{"compound": "BaCrO3", "space_group": "Cc", "method": "r²SCAN+U+rVV10", "atomic volume [Å³/atom]": 13.7}
{"compound": "beta1-AlCu₃", "space_group": "No. 225", "system": "at 15 GPa", "method": "DFT-PBE", "atomic volume [Å³/atom]": 11.5}
{"compound": "InBN2", "space_group": "P-4m2", "method": "SevenNet-0 (machine-learned potential)", "atomic volume [Å³/atom]": 10.3}
{"compound": "InLi", "space_group": "No. 227", "experiment": "volume = 19.53 Å³/atom (diffraction)", "method": "optB88-vdW", "atomic volume [Å³/atom]": 20.7}
{"compound": "TiO2", "space_group": "P3121", "experiment": "TiO2 (P42/mnm): volume = 10.39 Å³/atom (300 K, diffraction)", "method": "DFT (LDA)", "atomic volume [Å³/atom]": 19.1}
{"compound": "Pd₂BaSb₂", "space_group": "No. 139", "method": "DFT-r2SCAN", "atomic volume [Å³/atom]": 25.0}
{"compound": "Na₄IF₃", "space_group": "No. 221", "method": "DFT-PBEsol", "atomic volume [Å³/atom]": 19.8}
{"compound": "PbF2", "space_group": "Fm-3m", "experiment": "volume = 18.02 Å³/atom (diffraction)", "method": "DFT-PBEsol", "atomic volume [Å³/atom]": 17.1}
{"compound": "MnNiSb2", "space_group": "P-3m1", "method": "r²SCAN+rVV10", "atomic volume [Å³/atom]": 19.0}
{"compound": "GeSiC₂", "space_group": "No. 160", "system": "+2% biaxial strain in the (0001) plane", "method": "DFT-PBEsol", "atomic volume [Å³/atom]": 12.0}
{"compound": "Mg₂BH₄F₃", "space_group": "No. 148", "method": "r²SCAN+rVV10", "atomic volume [Å³/atom]": 12.1}
{"compound": "GaZnLa", "space_group": "No. 194", "method": "DFT-r2SCAN", "atomic volume [Å³/atom]": 23.5}
{"compound": "cubic diamond (carbon)", "system": "-0.8% uniaxial strain along [001]", "experiment": "unstrained C (Fd-3m): volume = 5.67 Å³/atom (293 K, diffraction)", "method": "DFT-PBE", "atomic volume [Å³/atom]": 5.7}
{"compound": "ZrAg₂SrSe₄", "space_group": "No. 23", "method": "HSEsol", "atomic volume [Å³/atom]": 26.2}
{"compound": "NO₃Cl (chlorine nitrate)", "space_group": "No. 19", "method": "r²SCAN+D4", "atomic volume [Å³/atom]": 15.5}
{"compound": "Ba2EuSbO6", "space_group": "Fm-3m", "experiment": "volume = 15.29 Å³/atom (diffraction)", "method": "DFT-r2SCAN", "atomic volume [Å³/atom]": 15.4}